Simulation summary

| crystal | symmetry | system | experiment | theory | remark | result |
|---|---|---|---|---|---|---|
| orthorhombic lanthanum tantalate | - | iridium substitutional on tantalum, 1 in 4 | - | DFT-HSE06 | - | lattice parameter a 3.917 angstrom; lattice parameter b 14.72 angstrom; unit cell dimension c 5.601 angstrom; ⟨d⟩ from the doped site to its 6 NNs 1.955 angstrom; ΔV/V (per-atom volumes) -1.799 % |
| B1 rubidium hydride | - | - | a = 6.052 Å (rock-salt) | RPBE | - | lattice parameter a 6.229 angstrom |
| fluorite-type lutetium dihydride | - | - | a = 5.036 Å (face-centred cubic (fluorite type), powder, X-ray diffraction refinement) | HSE06+D3 | - | lattice parameter a 4.954 angstrom |
| strontium iron niobate (Sr2FeNbO6) | C2/m, monoclinic | -1.2% uniaxial strain along [010] | - | DFT-HSE06 | not the ground state | lattice parameter a 9.724 angstrom; lattice parameter b 5.531 angstrom; unit cell dimension c 5.637 angstrom; theoretical density 5.645 g/cm3; mean NN distance 2.089 angstrom; minimum first-shell distance around Fe 2.002 angstrom |